r2SCAN predicts that LiHfRhSn (F-43m, No. 216) has a theoretical band-gap energy of 1.5 eV.
HSE06 gives RbDyTe2 (R-3m, No. 166) (remark: 4f levels left out) a theoretical band-gap energy of 2.0 eV.
G0W0 with spin-orbit coupling gives LiCa2SbO (P4/mmm, No. 123) a theoretical band-gap energy of 1.4 eV.
r2SCAN gives LiCo4B4 (P4_2/n, No. 86) a theoretical band-gap energy of 0.0 eV.
rev-vdW-DF2 gives VZrS2Se2 (P-3m1) a theoretical band-gap energy of 0.0 eV.
Experiment gives Al0.5Ga1.5O3 (alloy, monoclinic beta, C2/m) a band gap of 5.15 eV (film, XPS energy loss onset). PBEsol predicts that AlGa3O6 (R3, No. 146) ((0001) plane strained biaxially by +3%, remaining dimensions unchanged) has a theoretical band-gap energy of 2.6 eV.
HSE06 predicts that C26H20N2O2S4 (P-1, No. 2) has a theoretical band-gap energy of 1.5 eV.
PBE0 gives CaPb2Br6 (R-3m, No. 166) a theoretical band-gap energy of 4.2 eV.
PBEsol predicts that GeSi3 (Cmcm) (-2.25% biaxial strain in the (001) plane, other dimensions held) has a theoretical band-gap energy of 0.1 eV.
HSE06 gives Rb2Be3Se4 (Ibam, No. 72) a theoretical band-gap energy of 3.9 eV.
r2SCAN gives Cu2CdTiS2Se2 (Fmm2) a theoretical band-gap energy of 0.8 eV.
r2SCAN gives Co13Pt3 (R3m, No. 160) a theoretical band-gap energy of 0.0 eV.
AM05 predicts that Ge3Si11 (R3m, No. 160) has a theoretical band-gap energy of 0.5 eV.
HSE06 predicts that Ca2YNbO6 (Pc) has a theoretical band-gap energy of 5.4 eV.
GLLB-SC predicts that Cd7BeS6Se2 (P3m1, No. 156) ((11-20)-plane biaxial strain: -1%) has a theoretical band-gap energy of 1.7 eV.
HSE06 gives Ag3InSn3Bi (Pmm2, No. 25) (under 4.5 GPa) a theoretical band-gap energy of 0.0 eV.
HSE06 gives Sr3Sb2O8 (R-3m, No. 166) ((0001)-plane biaxial strain: +1%) a theoretical band-gap energy of 4.4 eV.
r2SCAN predicts that In2GaBNP3 (P1, No. 1) has a theoretical band-gap energy of 0.4 eV.
r2SCAN predicts that η-AuSn4 (Ccce, No. 68) (uniaxial [001] strain of +1.6%, laterally clamped) has a theoretical band-gap energy of 0.0 eV.
In the lab, Sc2Se3 (Fddd) shows a band gap of 2.13 eV. HSE06 predicts that Sc2Se3 (Immm) has a theoretical band-gap energy of 1.4 eV.
r2SCAN predicts that LiSc3Pu3S8 (R-3m, No. 166) has a theoretical band-gap energy of 0.5 eV.
r2SCANh predicts that CuPdAsSe2 (Cmc2_1, No. 36) has a theoretical band-gap energy of 0.0 eV.
optB88-vdW predicts that Ta2NbWRu2 (Cmmm, No. 65) (under uniaxial strain of +3% in the [001] direction) has a theoretical band-gap energy of 0.0 eV.
HSE06 gives Ba2MnTeO6 (Fm-3m) (remark: not the ground state) a theoretical band-gap energy of 2.3 eV.